We ran GGA-PBEsol on antiperovskite Mn3ZnN (remark: doubtful: two programs disagree under PBEsol) and found that its volume is 10.3 A^3/atom. As measured, it has a volume of 11.88 Å³/atom (diffraction).

We ran r²SCAN+U on Li2MnCr3O8 (space group C2/m) and found that its volume is 9.8 A^3/atom.

When Sc6RhAl2 (space group P-62m) is calculated with r2SCAN meta-GGA, the volume is 21.4 A^3/atom.

We ran vdW-DF3-opt1 on PtGe (platinum monogermanide) (space group P3m1) and found that its volume is 18.6 A^3/atom. In experiments on PtGe (Pnma), the volume is 16.08 Å³/atom (diffraction).

When Gd2CuO4 (gadolinium cuprate) (space group I4/mmm) is calculated with r2SCAN meta-GGA, the volume is 12.8 A^3/atom. As measured, it has a volume of 12.75 Å³/atom (diffraction).

We ran r2SCAN meta-GGA on YSc2PtGa3Ge2 (space group Amm2) and found that its volume is 18.3 A^3/atom.

When CuAgIn2S4 (space group I-4) is calculated with GGA-PBEsol, the volume is 22.2 A^3/atom.

When ordered HfSb0.5As0.25P0.25 (space group P-3m1) is calculated with GGA-PBEsol, the volume is 20.5 A^3/atom.

When C4H20Cl6Ir2O6 (space group P-1) (under 4 GPa) is calculated with r²SCAN+D3(BJ), the volume is 9.4 A^3/atom.

When NaPbCuF6 (space group P312) is calculated with r2SCAN meta-GGA, the volume is 14.5 A^3/atom.

We ran r2SCAN meta-GGA on Ba4Zn4Ge19 (space group R3) and found that its volume is 23.2 A^3/atom.

When Zr3Ti6C2N (space group C2/m) is calculated with HSE06 hybrid DFT, the volume is 15.5 A^3/atom.

When Ga5Al3N7As (space group P3m1) is calculated with GGA-PBEsol, the volume is 12.2 A^3/atom.

When Ru2Ge3 (space group P-4c2) is calculated with GGA-PBE, the volume is 15.6 A^3/atom. In experiments on it, the volume is 14.76 Å³/atom (diffraction).

When TaNb2BiO10 (space group Cm) (under 8 GPa) is calculated with MS2, the volume is 12.6 A^3/atom.

When CoNi5 (space group Cmmm) is calculated with vdW-DF2, the volume is 11.7 A^3/atom.